When hexagonal Pd2BaGe in P6_3/mmc, No. 194 is calculated with PBEsol, the resistivity at 300 K is 20.0 μΩ cm.
We ran PBEsol on tetragonal AuRaH2 in I4/mcm, No. 140 and found that its resistivity at 300 K is 34.5 μΩ cm.
When B2 AlRu is calculated with PBEsol, the resistivity at 300 K is 6.5 μΩ cm. Measurements on AlRu (Pm-3m) find a resistivity of 14.3 μΩ cm (polycrystal, 300 K, van der Pauw).
When rock-salt SnAs in Fm-3m is calculated with PBEsol, the resistivity at 300 K is 7.5 μΩ cm. Experimentally, SnAs (Fm-3m) has a resistivity of 50 μΩ cm (298 K).
When tetragonal HfTe in P4/nmm, No. 129 is calculated with PBEsol, the resistivity at 300 K is 69.8 μΩ cm.
We ran r2SCAN on face-centered cubic Hf and found that its resistivity at 300 K is 30.2 μΩ cm. When Hf (P63/mmc) is measured, the resistivity is 29.4 μΩ cm (273 K, electrical conductivity).
We ran PBEsol on rhombohedral Ga2Li3 in R-3m, No. 166 and found that its resistivity at 300 K is 11.6 μΩ cm.
When tetragonal Sc2H3 in P-4m2, No. 115 is calculated with PBEsol, the resistivity at 300 K is 26.0 μΩ cm.
When tetragonal ZrHfN2 in P4/mmm, No. 123 (on the lattice of HfZrC2) is calculated with PBEsol, the resistivity at 300 K is 15.9 μΩ cm.
When tetragonal Ru2CaAs2 in I4/mmm, No. 139 is calculated with r2SCAN, the resistivity at 300 K is 22.3 μΩ cm.
We ran r2SCAN on V2CN in P-6m2 and found that its resistivity at 300 K is 15.2 μΩ cm.
When AlB2-type VB2 in P6/mmm is calculated with r2SCAN, the resistivity at 300 K is 8.1 μΩ cm. When VB2 (P6/mmm) is measured, the resistivity is 13 μΩ cm.
When face-centered cubic Al (-1% uniaxial strain along [110]) is calculated with r2SCAN, the resistivity at 300 K is 2.1 μΩ cm. As measured, unstrained Al (Fm-3m) has a resistivity of 2.65 μΩ cm (bulk metal).
When rock-salt ZrN in Fm-3m is calculated with r2SCAN, the resistivity at 300 K is 14.6 μΩ cm. When it is measured, the resistivity is 13.6 μΩ cm (NaCl type, 298 K).
When orthorhombic RhZr in Cmcm, No. 63 is calculated with PBEsol, the resistivity at 300 K is 20.8 μΩ cm.
When γ-AlTi in P4/mmm, No. 123 (at 20 GPa) is calculated with PBEsol, the resistivity at 300 K is 15.9 μΩ cm. Experiment gives AlTi (phase not stated) at ambient pressure a resistivity of 48.5 μΩ cm (fused sample).